First-principles data

Calculations on magnesium sulfate (MgSO4) [Pmn21] with PET-OMAD-S (machine-learned potential) yield a min. optical phonon freq. at Γ (imag. as negative) of 159.9 cm-1, an α_V/3 (300 K) of 11.77 ppm/°C, a macroscopic Grüneisen parameter at room temperature of 1.083, a constant-pressure heat capacity (Cp) at room temperature of 98.28 J/(mol K) and a S(298.15 K) of 92.34 J/(mol K). Measurements on MgSO4 (Cmcm) find a linear thermal expansion coefficient of 12.5 10⁻⁶/K (300 K, neutron powder diffraction). Measurements on MgSO4 (orthorhombic) find a standard entropy of 91.6 J/(mol K) (298 K). Measurements on MgSO4 (phase not stated) find a heat capacity of 96.5 J/(mol K) (298 K).